| formula | symmetry | system | method | remark | magnetic moment per atom [Bohr magnetons per atom] | measured |
|---|---|---|---|---|---|---|
| Al4MoTi4 | #123 | - | r²SCAN | - | 0.00 | - |
| MgPtSn | F-43m | - | r²SCAN | - | 0.00 | - |
| rock-salt SbSn | #225 | - | PBE | - | 0.00 | - |
| AuCsF3 | #140 | - | r2SCAN+rVV10 | - | 0.00 | - |
| FeO10Sr9 | #8 | - | r2SCAN+U | - | 0.00 | - |
| Cu3I6Sb | #157 | - | r2SCAN+rVV10 | - | 0.00 | - |
| Cl2O2U | #62 | - | r²SCAN | - | 0.00 | - |
| B6CeCr2 | #71 | - | r²SCAN | - | 0.00 | - |
| Cs2Ge2O3 | I213 | - | r2SCAN+rVV10 | - | 0.00 | - |
| HgPdSm | #189 | - | PBE | 4f moments left out | 0.00 | - |
| double perovskite MnO6Sr2U | - | - | r2SCAN+U | - | 0.50 | - |
| NH4GeBr3 | R3 | - | r2SCAN+rVV10 | - | 0.00 | - |
| AuBrMo2S4 | #26 | - | r2SCAN+rVV10 | - | 0.00 | - |
| AcTe2Tl | #225 | - | r2SCAN+rVV10 | - | 0.00 | - |
| LiLu3SiS7 | P63 | - | r2SCAN+rVV10 | - | 0.00 | - |
| BiF8Rh | #2 | - | r2SCAN+rVV10 | - | 0.00 | - |
| Cs3BiTeO6 | R3m | - | HSE06 | - | 0.00 | - |
| GaS3Tl3 | #36 | - | optB86b-vdW | - | 0.00 | - |
| Ni2P2Th | #129 | - | r²SCAN | - | 0.00 | - |
| AuNaS2 | #12 | - | r2SCAN+rVV10 | - | 0.00 | - |
| L21 Co2SiTi | - | - | PBE | - | 0.50 | saturation moment per atom 0.49 μB (L2_1 Heusler, 5 K, SQUID magnetometry) |
| CsMnP | #129 | moments aligned ferromagnetically | PBEsol | - | 0.55 | - |
| Be2C2Nb | #164 | - | r²SCAN | - | 0.00 | - |
| Bi2FeO6Ru | #123 | - | LDA+U | - | 0.57 | - |